Computed values

## rhombohedral CeLa3Na4Se8 in R-3m
r²SCAN+rVV10 results
absolute difference between majority- and minority-spin VBM energies: 1.46 eV
width of the fully spin-polarized energy window above the CBM: 0.05 eV

## ZrTiC (zirconium titanium carbide) in C2/m
DFT (r2SCAN) results
plasma energy ħω_p: 3.36 eV
Fermi-surface rms average of v$_{F}$: 3.20 ×10⁵ m/s
ρ$_{0λ}$ product: 14.9 ×10⁻¹⁶ Ω m²
minimum plasma frequency: 2.50 eV
largest principal value of ω$_{p}$: 3.82 eV
ρ$_{0λ}$ along the best axis: 11.8 ×10⁻¹⁶ Ω m²

## C$_{14}$H$_{16}$Cu$_{2}$N$_{8}$S$_{4}$ in P$\bar{1}$, at 0.5 GPa
r²SCAN+D3(BJ) results
V/N: 10.4 A^3/atom
measured: C14H16Cu2N8S4 (P-1) at ambient pressure: volume 11.05 Å³/atom (100 K, diffraction)

## Ti-W-Mo-Co compound TiWMoCo in Imm2
hybrid DFT (HSE06) results
theoretical VBM–CBM gap: 0.00 eV

## K$_{2}$CdAu$_{4}$S$_{4}$ (potassium cadmium gold sulfide) in Ibam
DFT (r2SCAN) results
elastic constant C$_{44}$: 9.2 GPa
elastic constant C$_{55}$: 8.7 GPa
elastic constant C$_{66}$: 10.1 GPa

## TiTaC2 in P-3m1
hybrid DFT (HSE06) results
theoretical VBM–CBM gap: 0.00 eV

## Sr6GaN5 in P63/mcm
DFT (r2SCAN) results
rms vibrational amplitude of strontium in the c direction at 298 K: 0.095 Å
square root of the mean-square displacement (MSD) of Sr along an axis normal to c at 298 K: 0.095 Å
rms vibrational amplitude of gallium in the c direction at 298 K: 0.088 Å
square root of the mean-square displacement (MSD) of Ga along an axis normal to c at 298 K: 0.074 Å
rms vibrational amplitude of nitrogen in the c direction at 298 K: 0.116 Å
square root of the mean-square displacement (MSD) of N along an axis normal to c at 298 K: 0.097 Å

## Cs2PuBr4Cl2 in C2/m
r²SCAN+U results
cesium electric field gradient (V$_{zz}$): -0.39 ×10²¹ V/m²
asymmetry parameter η of the Cs EFG tensor: 0.39
magnitude of C$_{Q}$(Cs): 0.032 MHz
position of the highest-frequency peak in the cesium NQR spectrum: 0.007 MHz
bromine electric field gradient (V$_{zz}$): 12.3 ×10²¹ V/m²
asymmetry parameter η of the Br EFG tensor: 0.40